crystal; space group; case; method; remark; computed Eg (direct) [eV]; measured
ClCsO₃; R3m; cell parameters taken from RbO₃Cl; hybrid DFT (HSE06); -; 6.704; -
ZrO2; P42/nmc; +2% biaxial strain in the (001) plane; HSE06@PBE; -; 5.768; ZrO2 (tetragonal, P42/nmc): smallest direct gap = 5.87 eV (film, nanostructure, 5 nm layers in Al2O3 nanolaminate, Al2O3 absorption subtracted, optical transmission and reflection)
Be2SnSe6O; -; sheet; HSE06@PBE; -; 2.283; -
lithium zinc phosphide (LiZnP); F4̄3m; under uniaxial strain of -1% in the [001] direction; PBE0; -; 3.118; -
MoSTe; Cm; -; PBE0@PBE; -; 2.336; -
hafnium titanate (HfTiO₄); I4₁/amd; -; hybrid DFT (HSE06); -; 5.259; -
ScSbSe2Te; -; sheet, two layers, turned 180°, Te over Se; HSE03; doubtful: the gap is so narrow that the bands may be crossed or inverted; 0.062; -
wurtzite SiGe; P63mc; -; GW (G0W0 from LDA); -; 0.850; -
LiAlH4; P-43m; +1.5% biaxial strain in the (110) plane; HSE06@PBE; -; 6.467; -
MgO₂Zn; P3m1; -; GW (G0W0 from PBE); -; 3.515; MgO2Zn (alloy, P63mc): band gap = 4.5 eV (film)
Al₂AsP; P3m1; -; GW (G0W0 from PBE); -; 2.782; -
Mg₂O₅Zn₃; Cm; (001) in-plane biaxial strain of +2.4%, no out-of-plane cell relaxation; DFT (r2SCAN); -; 1.996; Zn0.6Mg0.4O (alloy, wurtzite, P63mc): optical gap = 4.35 eV (film, 298 K, direct-gap plot, excitonic edge, barrier layer, optical transmittance)